| composition | cell volume [Å³], lab-measured |
|---|---|
| AlCuSe2 (I-42d, 16 atoms per cell, diffraction) | 344.6 |
| BaHo2O4 (orthorhombic Pnam, Pnma, 28 atoms per cell, 0.2 K, Pnam setting, neutron powder diffraction) | 432.7 |
| Ba2PbO4 (I4/mmm, Z = 2, diffraction) | 244.2 |
| DyH2 (Fm-3m, 12 atoms per cell) | 140.7 |
| PC6F15 (R-3, hexagonal axes, Z = 6, 100 K, diffraction) | 1696 |
| ErCo4B4 (P42/nmc, 18 atoms per cell, 298 K) | 175.8 |
| WSe2 (2H hexagonal, P63/mmc, 6 atoms per cell, quoted from earlier work) | 120.9 |
| KNp2Se6 (Immm, 18 atoms per cell, single crystal, 296 K, single-crystal XRD) | 480.9 |
| Nb2SnC (hexagonal H-phase (Cr2AlC type, MAX phase), P63/mmc, 8 atoms per cell, ceramic, powder X-ray diffraction) | 125.6 |
| V6O13 (C2/m, 38 atoms per cell, diffraction) | 436.8 |
| LiAsO3 (trigonal, R-3, hexagonal axes, 30 atoms per cell) | 284.5 |
| Mg2SiO4 (Pnma, 28 atoms per cell, neutron powder diffraction) | 290 |
| Rb3V2Cl9 (P63/mmc, Z = 2) | 748.6 |
| Sr2FeO3F (P4/nmm, Z = 2) | 197 |
| Co2HfAl (Fm-3m, Z = 4, 298 K) | 218.1 |
| Eu2SO6 (C2/c, 36 atoms per cell, diffraction) | 445.1 |
| GdClO (P4/nmm, Z = 2) | 104.1 |
| K2SO3 (P-3m1, 12 atoms per cell) | 211.1 |
| Al3Os2 (I4/mmm, 10 atoms per cell) | 136.8 |
| Te6IrBr3 (R-3c, hexagonal axes, 60 atoms per cell, X-ray cell quoted from ICSD 423673) | 1824 |
| C8H16Au2N8NiO8 (P-1, 43 atoms per cell, 293 K, diffraction) | 534.5 |
| FePd3 (L1_2, Pm-3m, Z = 1) | 56.98 |
| MgCl2 (R-3m, hexagonal axes, 9 atoms per cell, diffraction) | 196.9 |
| C7H5N2O (P-1, Z = 2, 294 K, diffraction) | 303.2 |
| Mg(BH4)2 (δ, P42nm, 22 atoms per cell) | 181.6 |
| Rb3Nb6SBr17 (C2/c, Z = 4, diffraction) | 3033 |
| Ba14Li5N6Na11 (F-43m, Z = 4, 293 K) | 5710 |
| TiCo (A2, Pm-3m, 2 atoms per cell, probably ordered as B2 type) | 26.73 |
| NH4AlF4 (I4/mcm, Z = 4) | 327.9 |
| Na2BeF4 (Pnma, 28 atoms per cell, diffraction) | 349.8 |
| RhPb (distorted kagome, ZrNiAl-like distortion of CoSn type, P-62m, Z = 3, 293 K, single crystal X-ray diffraction) | 123.8 |
| Ba2ErNbO6 (cubic double perovskite, Fm-3m, 40 atoms per cell) | 596.8 |